We ran r²SCAN on ZnCu₃MgSi (R3m) and found that its bulk modulus is 122 GPa.
We ran r²SCAN on Nb₃Ti₂B₆ (Cmmm) and found that its bulk modulus is 259 GPa.
When Ta2Mn2Ir2GaAl (P-4m2) is calculated with r²SCAN, the bulk modulus is 254 GPa.
When TaTi (P2₁/m) is calculated with r²SCAN, the bulk modulus is 147 GPa.
When Fe5Cr(PO4)6 (R3) is calculated with r2SCAN+U, the bulk modulus is 157 GPa.
We ran r2SCAN+rVV10 on Cs₃BP₂ (C2/c) and found that its bulk modulus is 18 GPa.
When CrPd2Cu (P4/mmm) is calculated with r²SCAN, the bulk modulus is 159 GPa.
When Pt₂IrNi₂ (R-3m) is calculated with r²SCAN, the bulk modulus is 259 GPa.
When cubic perovskite BaSiO₃ is calculated with GGA-PBEsol, the bulk modulus is 201 GPa.
When GaBa₄Ge₃ (Pmm2) is calculated with r²SCAN, the bulk modulus is 30 GPa.
When Sc₂SiSe (Cmcm) is calculated with r²SCAN, the bulk modulus is 93 GPa.
Experimentally, Cu2ZnSnS4 (I-4) has a bulk modulus of 74 GPa (ordered kesterite, 300 K, high-pressure powder XRD). We ran r²SCAN on Cu2ZnSnS4 (I-4) and found that its bulk modulus is 77 GPa.
When In₂Hf₂C (R-3m) is calculated with PET-OMAD-S (machine-learned potential), the bulk modulus is 103 GPa.
We ran r2SCAN+rVV10 on Cs₂B₁₂I₁₂ (R-3) and found that its bulk modulus is 11 GPa.
We ran r2SCAN+rVV10 on Sr₂SbAs₂ (P4/mbm) and found that its bulk modulus is 50 GPa.
We ran r²SCAN on PdGeTe (Pca2₁) and found that its bulk modulus is 95 GPa.
When ZnSr₂Ba (P4mm) is calculated with r²SCAN, the bulk modulus is 16 GPa.
We ran r²SCAN on Mo₂Y₂C₃ (C2/m) and found that its bulk modulus is 165 GPa.
When Ba2NiH5 (I4mm) is calculated with r²SCAN, the bulk modulus is 39 GPa.
When YRhP (I41md) is calculated with r²SCAN, the bulk modulus is 142 GPa.
When 1T-PtS₂ (P-3m1) is calculated with r2SCAN+rVV10, the bulk modulus is 50 GPa.
We ran r2SCAN+U on Ta₂MnMg₂O₈ (C2/c) and found that its bulk modulus is 146 GPa.
We ran HSE on ordered Sc₀.₂₅In₀.₇₅N (P-43m) and found that its bulk modulus is 145 GPa.
We ran r²SCAN on BaAg2Al4 (Cmmm) and found that its bulk modulus is 60 GPa.